Formula & Symmetry & experiment & Functional & Bulk modulus B [GPa] \\
\hline
Mn2FeCr3O8 & R-3m & - & r2SCAN+U & 184 \\
orthorhombic GdFeO3 & - & bulk modulus = 182.9 GPa (orthorhombic perovskite, single crystal, high-pressure single-crystal X-ray diffraction) & PBE, under hydrostatic pressure & 165 \\
Y2Si3O3N4 melilite & - & - & r2SCAN+rVV10 & 174 \\
Y2HfP3 & P-3m1 & - & r²SCAN & 109 \\